Simulation summary

crystal	symmetry	case	functional	remark	resistivity ρ at 300 K [μΩ-cm]	experiment
AlB2-type YB2	-	-	DFT (r2SCAN)	-	14.7	resistivity = 39 μΩ cm (298 K)
MoRu3	P-6m2	-	DFT-PBEsol	-	16.0	-
TiAl3-type TaGa3	-	+2.4% biaxial strain in the (001) plane	DFT-PBEsol	-	39.6	-
HfMoC	P3m1	-	DFT-PBEsol	-	113.0	-
bcc Mo	-	-	DFT (r2SCAN)	-	5.4	resistivity = 5 μΩ cm
fluorite-type LuH2	Fm-3m	-	DFT (r2SCAN)	-	14.0	resistivity = 9.3 μΩ cm (cubic fluorite, 295 K, four-probe resistivity)
Al2Cu	P-3m1	-	DFT (r2SCAN)	-	4.8	Al2Cu (I4/mcm): resistivity = 6.5 μΩ cm (295 K)
LiAlSi	P4/nmm	-	DFT-PBEsol	doubtful	80.8	-
CsCl-type RuTi	-	-	DFT-PBEsol	-	5.2	-
tetragonal ZrH2	-	-3.6% uniaxial strain along [100]	DFT-PBEsol	doubtful	23.4	-
hcp Sc	P63/mmc	-	DFT (r2SCAN)	-	57.0	resistivity = 56.2 μΩ cm (α, 298 K)
fluorite-type PtAl2	-	at 4.5 GPa	DFT-PBEsol	-	6.5	-
half-Heusler ZrRuSb	-	-	DFT (r2SCAN)	-	62.8	-
rock-salt YS	Fm-3m	+1.6% biaxial strain in the (001) plane, other dimensions held	DFT (r2SCAN)	-	35.4	-
B2 MgRh	-	-	DFT (r2SCAN)	-	4.4	-
NbMo2Al	P4/mmm	-	DFT-PBEsol	-	51.4	-